First-principles data

r²SCAN gives trigonal La2Au12Si7 (P-3) a calculated band gap E_g of 0.00 eV.

r²SCAN+rVV10 gives SrCI (C2/m) a V/N of 31.5 Å³ per atom.

r²SCAN with HSE06 band edges gives Al on Zn's site in Mg2ZnO3 (P-3m1) an E(0/+) - E_VBM of 4.94 eV and an E_CBM - E(0/+) of 0.02 eV.

HSE predicts that monoclinic Ba2LaV3O11 (P21/c) has a calculated band gap E_g of 5.13 eV.

r²SCAN predicts that tetragonal MgFeRu4Ga2 (P4/mmm) has a compression modulus of 203 GPa.

r²SCAN gives BaErCuSe3 (Cmcm) an RMS displacement per Cartesian direction of Cu atoms at 0 K of 5.2 pm, an RMS displacement per Cartesian direction of Cu atoms at 300 K of 11.9 pm, an RMS displacement per Cartesian direction of Se atoms at 0 K of 4.2 pm, an RMS displacement per Cartesian direction of Se atoms at 300 K of 9.2 pm, an RMS displacement per Cartesian direction of Ba atoms at 0 K of 4.1 pm and an RMS displacement per Cartesian direction of Ba atoms at 300 K of 10.8 pm.

r²SCAN predicts that cubic K3Ag (Fm-3m) has a V/N of 44.4 Å³ per atom.

Experiment gives unstrained Mn2CoGe (F-43m) a saturation moment per atom of 0.7475 μB (polycrystal, 5 K, SQUID). HSE gives tetragonal Mn2CoGe (P4/mmm) (+3% isotropic strain within the (001) plane) (remark: doubtful: it relaxed to a cell whose proportions differ from the given one's by over 8%) a net spin moment of 2.60 μ_B/atom.

r²SCAN+U predicts that MgCdMnF6 (P-31c) has a V/N of 12.7 Å³ per atom.

r²SCAN predicts that Co3Rh (C2/m) has a density of 9.80 g/cm3, an energy of cohesion of 4.89 eV/atom and a total DOS at the Fermi energy of 0.72 per eV per atom.

r²SCAN predicts that tetragonal Sr2Al7Sn (P-4m2) has a plasma frequency of 4.66 eV, a √⟨v_F²⟩ of 9.08 ×10⁵ m/s, a λ × ρ_0 of 22.8 ×10⁻¹⁶ Ω m², an ω_p,min of 1.90 eV, a maximum Drude plasma frequency of 5.55 eV and a ρλ along the most favorable axis of 16.6 ×10⁻¹⁶ Ω m².

GGA-PBEsol predicts that TlSbF6 (C2/m) (+1% biaxial strain in the (001) plane, other dimensions held) (remark: without LO-TO splitting) has a highest phonon wavenumber at q = 0 (without LO–TO splitting) of 610 cm-1.

r²SCAN+rVV10 with HSE06 band edges gives Fm-3m SrTe(100) on P21 HfZrO4(001) [ferroelectric hafnia (100)] a valence band offset (SrTe relative to HfZrO4) of 3.48 eV and a conduction band offset (SrTe relative to HfZrO4) of -0.0379 eV.

HISS gives orthorhombic NdGeSi (Cmcm) a calculated band gap E_g of 0.00 eV.

LDA gives LiZrCu4 (F-43m) (remark: doubtful: it includes the strain energy of another functional's geometry) a ΔH_f of -0.12 eV/atom.

a model fitted to full electron-phonon transport (PBEsol, on bands fitted to HSE06's, with spin-orbit coupling) gives RuSbS (P21/c) an optimal orientation-averaged p-type S²σ from a model fitted to full e-ph matrix elements of 21 μW/(cm K²) and a peak directionally averaged thermoelectric power factor for electrons, predicted by a model fit to full matrix elements of 5.7 μW/(cm K²).